Computed values

Crystal & Symmetry & System & Theory & Remark & Result & measured \\
\hline
monoclinic Ag1 Hg2 In1 S1 Se3 & Cm & - & AM05 & doubtful: it includes the strain energy of another functional's geometry & enthalpy of formation -0.29 eV/atom & - \\
tetragonal P2 Rh1 Ti3 & P-4m2 & - & DFT-r2SCAN & - & Ti 3d orbital occupancy per atom 3.0; barycentre of the filled part of the Ti 3d band referenced to the Fermi energy -2.41 eV; Rh 4d orbital occupancy per atom 8.3; barycentre of the filled part of the Rh 4d band referenced to the Fermi energy -3.85 eV; P 3p orbital occupancy per atom 3.9; barycentre of the filled part of the P 3p band referenced to the Fermi energy -4.76 eV & - \\
tetragonal Ag1 La2 Pd4 Zn3 & P-4m2 & - & DFT-r2SCAN & - & g(E_F) 0.45 per eV per atom & - \\
zinc-blende BP & F-43m & at 300 K & DFT-r2SCAN & - & median phonon MFP for thermal transport 630 nm; median velocity of the phonons responsible for heat conduction 6.6 km s⁻¹; thermal-conductivity-weighted median phonon lifetime 93 ps & - \\
TeSeBr & Cmcm & - & r2SCAN+rVV10 & - & resistivity–mean free path product along the worst axis 449 ×10⁻¹⁶ Ω m² & - \\
P63/mmc Zr2InN(0001) on Fd-3m LaRu2(111) & - & - & r2SCAN+rVV10 & - & separation work 3.38 J/m²; minimum distance across the interface d_min 2.63 Å; contact potential 2.61 eV & - \\
triclinic Cu1 Mg2 O6 Te1 & P1 & - & r2SCAN+U & - & mean atoms-in-molecules (AIM) basin volume for Cu 9.4 Å^3; mean atoms-in-molecules (AIM) basin volume for Mg 4.7 Å^3; mean atoms-in-molecules (AIM) basin volume for Te 8.6 Å^3; mean atoms-in-molecules (AIM) basin volume for O 13.2 Å^3 & - \\
orthorhombic B1 C1 Ru2 Y1 & Cmcm & - & DFT-r2SCAN & - & resistivity–mean free path product along the worst axis 20.5 ×10⁻¹⁶ Ω m² & - \\
GeSn8C & R3m & - & MACE-MPA-0 (machine-learned potential) & without LO-TO splitting & highest Γ-point phonon frequency 424 1/cm & - \\
Pt2GaGe & Pmmn & - & DFT-r2SCAN & - & reflectivity at 450 nm 52 %; reflectivity at 550 nm 57 %; reflectivity at 633 nm 55 %; reflectivity at 650 nm 55 % & - \\
TeF4 & P212121 & electrons & r2SCAN+SOC & - & maximum PF/τ at 300 K 13 ×10¹⁰ W/(m K² s); maximum PF/τ at 600 K 25 ×10¹⁰ W/(m K² s); maximum PF/τ at 900 K 29 ×10¹⁰ W/(m K² s) & - \\
monoclinic PbCu2(AsO4)(OH)3·2H2O & P21/c & - & r2SCAN+rVV10 & - & V/N 10.2 Å3/atom & volume = 9.75 Å³/atom (293 K, diffraction) \\
hexagonal Ir2 Pt1 Zn6 & P6/mmm & - & DFT-r2SCAN & - & σ_abs/V for a small spherical nanoparticle in water at λ = 400–700 nm 21 μm²/μm³; σ_abs/V for a small spherical nanoparticle in water at λ = 700–1350 nm 7.2 μm²/μm³ & - \\
monoclinic Al5 Ni2 & C2/c & - & DFT-r2SCAN & - & second-order elastic constant C46 14.4 GPa & - \\
tetragonal Co1 La1 Zr1 & P4/nmm & - & DFT-r2SCAN & - & enthalpy of formation -0.12 eV/atom & - \\
monoclinic Ca1 Mo1 O6 Sr2 & P21/c & nitrogen-for-oxygen substitution, Wyckoff position 4e (0.36, 0.23, 0.05), at the chemical potential limit most favorable to the defect & r2SCAN with HSE06 band edges & further charges may be stable & formation energy (charge +3, Fermi level at VBM) -2.82 eV; formation energy (charge +2, Fermi level at VBM) -1.80 eV; formation energy (charge +1, Fermi level at VBM) 0.26 eV; formation energy (charge 0, Fermi level at VBM) 2.48 eV; formation energy (charge -1, Fermi level at VBM) 4.24 eV & - \\
hexagonal Ba1 Pt1 Te1 & P63/mmc & - & PET-OMAD-S (machine-learned potential) & without LO-TO splitting & highest Γ-point phonon frequency 153 1/cm & - \\
tetragonal Fe1 Zn8 & I4/mmm & - & DFT-r2SCAN & - & second-order elastic constant C11 162 GPa; second-order elastic constant C12 64.9 GPa; second-order elastic constant C13 81.8 GPa; second-order elastic constant C33 143 GPa; second-order elastic constant C44 56.4 GPa; second-order elastic constant C66 28.8 GPa & - \\
orthorhombic Se4 Sr1 Y2 & Cmcm & at 600 kelvin & r2SCAN+rVV10 & - & median phonon MFP for thermal transport 4.2 nm; median velocity of the phonons responsible for heat conduction 1.9 km s⁻¹; thermal-conductivity-weighted median phonon lifetime 2.4 ps & - \\
orthorhombic WSnO4 & - & (001)-plane biaxial strain: +1% & PET-OMat-S (machine-learned potential) & - & V/N 14.4 Å3/atom & unstrained WSnO4 (Pnna): volume = 13.65 Å³/atom (diffraction) \\
tetragonal C1 In1 Sc1 Y2 & P4/mmm & - & DFT-r2SCAN & - & enthalpy of formation -0.71 eV/atom & - \\
Cu3NbTe2Se2 & Cmm2 & at 600 K & r2SCAN+rVV10 & - & phonon thermal conductivity in the a direction inside one 100 nm grain 1.7 W/(m K); b-axis κ_ph within one 100 nm crystallite 1.6 W/(m K); single-grain lattice thermal conductivity κ_l (c axis, 100 nm grain) 1.6 W/(m K) & - \\
(10-2)-oriented monoclinic P2 Rb3 S8 Sm1 surface & P21 & top layer Rb, then 2 S, S (out of PS2), Rb, PS (out of PS2) and P, from the bulk band edges & DFT-HSE06 & 4f levels left out & conduction band minimum below the vacuum level 1.95 eV & - \\
monoclinic K2 Li1 Np2 S6 & C2/m & - & r2SCAN+rVV10 shifted to the HSE06 gap & - & refractive index (589 nm, 18° from c) 2.38; n(589 nm) at 27° from the b axis 2.53; 589 nm refractive index along an indicatrix axis inclined at 21° to a 2.78 & - \\
As incorporated on Ge or Si sites at the boundary between the Si0.5Ge0.5 layer and the underlying Si(001) & - & 1.69×10¹⁴ atoms/cm² & DFT-r2SCAN & the alloy is an ordered stand-in & segregation energy relative to bulk silicon 0.01 eV; energy of segregation to the interface from within Si0.5Ge0.5 -0.08 eV; impurity energy in bulk Si0.5Ge0.5 relative to bulk silicon 0.09 eV & - \\
trivanadium silicide/silicon(001) interface, with interfacial Ge & - & - & r2SCAN with HSE06 band edges & this method failed its lab check & n-type barrier height 0.46 eV; p-type barrier height 0.66 eV & - \\
monoclinic Mo5 V4 & C2/m & - & MACE-MPA-0 (machine-learned potential) & without LO-TO splitting & highest Γ-point phonon frequency 275 1/cm & - \\
film of CuAl(11-2) on iron monoboride (110) & - & - & r2SCAN+rVV10 & - & separation work 3.30 J/m²; minimum distance across the interface d_min 2.06 Å; contact potential -0.40 eV & - \\
monoclinic Ac1 Cl1 H2 O2 & P21/m & - & DFT-r2SCAN & - & distance to the convex hull 0.0 meV/atom; cohesion energy 4.87 eV/atom; density ρ 5.61 g/cm^3; formation enthalpy with spin-orbit coupling -2.342 eV/atom & - \\
amorphous Al53Si47 oxide & - & - & r2SCAN+rVV10 & a learned potential made the glass & density ρ 2.658 g/cm^3; modulus of elasticity 96.414 GPa; mean coordination of the cations 4.189; average distance between bonded atoms 1.719 Å; E_form -3.051 eV/atom & - \\
Hg2P3Cl & C2/c & (100) surface, ending in Hg over P & DFT-r2SCAN & - & isotropic surface stress f (tensile positive) -0.3 N/m & - \\
CeFeSi2 & P-1 & - & DFT-r2SCAN & - & Fe-site V_zz 3.22 ×10²¹ V/m²; (V_xx − V_yy)/V_zz at the Fe site 0.87 & - \\